Compound	Symmetry	Case	Theory	Remark	Result	measured
ScHf3	Pmmn	-	DFT-r2SCAN	-	energy above hull 10 meV/atom; cohesive energy 5.77 eV/atom; states at Fermi level 0.68 per eV per atom; unenhanced Sommerfeld coefficient 6.40 mJ/(mol K²); density 10.64 g/cm³; formation energy with spin-orbit coupling 0.003 eV/atom	-
a-Zr₀.₅Ta₀.₁₉Ti₀.₁₇Al₀.₁₄O₂.₀₂	-	-	r2SCAN+rVV10	a learned potential made the glass	vibrational entropy at 300 K 2.18 k_B per atom; zero-point energy 73.0 meV/atom	-
HfTi2InC	P4/mmm	-	PBEsol+DMFT	-	electronic heat capacity coefficient γ 11.275 mJ/(mol K²)	-
TiCoNiZn	F4̄3m, No. 216	-	DFT-r2SCAN	-	energy above hull 0.0 meV/atom; cohesive energy 4.26 eV/atom; states at Fermi level 0.40 per eV per atom; unenhanced Sommerfeld coefficient 3.76 mJ/(mol K²); density 7.79 g/cm³	-
MnCu₇	Fm3̄m, No. 225	-	DFT-r2SCAN	-	volume at 300 K 12.09 Å³/atom; density at 300 K 8.58 g/cm³; static bulk modulus 148 GPa; bulk modulus at 0 K 145 GPa; bulk modulus at 300 K 139 GPa; heat capacity at constant pressure at 300 K 196.0 J/(mol K)	-
Nb₄O₅	P4₂/nmc, No. 137	-1.2% biaxial strain parallel to (100)	PBEsol+DMFT	-	electronic heat capacity coefficient γ 4.302 mJ/(mol K²)	-
Hf₂CrB₆	P6/mmm, No. 191	-	DFT-r2SCAN	-	energy above hull 57 meV/atom; cohesive energy 6.70 eV/atom; states at Fermi level 0.13 per eV per atom; unenhanced Sommerfeld coefficient 2.79 mJ/(mol K²); density 9.37 g/cm³; formation energy with spin-orbit coupling -0.773 eV/atom	-
AgMnF₆	P1̄, No. 2	-	r2SCAN+U	-	isochoric heat capacity (50 K) 36.0 J/(mol K); isochoric heat capacity (100 K) 79.2 J/(mol K); isochoric heat capacity (200 K) 136.0 J/(mol K); isochoric heat capacity (298 K) 163.2 J/(mol K); isochoric heat capacity (600 K) 188.8 J/(mol K); isochoric heat capacity (1000 K) 195.2 J/(mol K)	-
DyFe₂B₂	I4/mmm, No. 139	-	DFT-r2SCAN	-	states at Fermi level 0.33 per eV per atom; unenhanced Sommerfeld coefficient 3.90 mJ/(mol K²); density 8.32 g/cm³; net moment without 4f moments 2.98 μB per formula unit	-
ZrTaGa	Ima2, No. 46	-	DFT-r2SCAN	-	energy above hull 88 meV/atom; cohesive energy 5.89 eV/atom; states at Fermi level 0.41 per eV per atom; unenhanced Sommerfeld coefficient 2.91 mJ/(mol K²); density 10.3 g/cm³; formation energy with spin-orbit coupling -0.399 eV/atom	-
MgSi	Pnma, No. 62	-	DFT-r2SCAN	-	energy above hull 116 meV/atom; cohesive energy 3.23 eV/atom; states at Fermi level 0.27 per eV per atom; unenhanced Sommerfeld coefficient 1.26 mJ/(mol K²); density 2.31 g/cm³	-
cubic perovskite SrRuO₃	-	-	PBEsol+DMFT	-	electronic heat capacity coefficient γ 38.430 mJ/(mol K²)	SrRuO3 (Pnma): Sommerfeld coefficient = 30 mJ/(mol K²) (from 1 to 7 K, by relaxation calorimetry, on a polycrystal)
Ag2BeGeS4	I-4	-	DFT-r2SCAN	-	vibrational entropy (50 K) 40.8 J/(mol K); vibrational entropy (100 K) 93.6 J/(mol K); vibrational entropy (200 K) 182.4 J/(mol K); vibrational entropy (298 K) 248.0 J/(mol K); vibrational entropy (600 K) 377.6 J/(mol K); vibrational entropy (1000 K) 476.8 J/(mol K)	-
K₂LiVO₄	C2/m, No. 12	-	DFT-r2SCAN	-	isochoric heat capacity (50 K) 39.2 J/(mol K); isochoric heat capacity (100 K) 83.2 J/(mol K); isochoric heat capacity (200 K) 131.2 J/(mol K); isochoric heat capacity (298 K) 156.0 J/(mol K); isochoric heat capacity (600 K) 184.8 J/(mol K); isochoric heat capacity (1000 K) 193.6 J/(mol K)	-
Ba₂AlRuO₆	R3̄m, No. 166	-	DFT-r2SCAN	-	isochoric heat capacity (50 K) 34 J/(mol K); isochoric heat capacity (100 K) 84 J/(mol K); isochoric heat capacity (200 K) 158 J/(mol K); isochoric heat capacity (298 K) 196 J/(mol K); isochoric heat capacity (600 K) 233 J/(mol K); isochoric heat capacity (1000 K) 243 J/(mol K)	-
Au2ZnAl	Cm	-	DFT-r2SCAN	-	energy above hull 39 meV/atom; cohesive energy 3.26 eV/atom; states at Fermi level 0.20 per eV per atom; unenhanced Sommerfeld coefficient 1.92 mJ/(mol K²); density 12.54 g/cm³; formation energy with spin-orbit coupling -0.300 eV/atom	-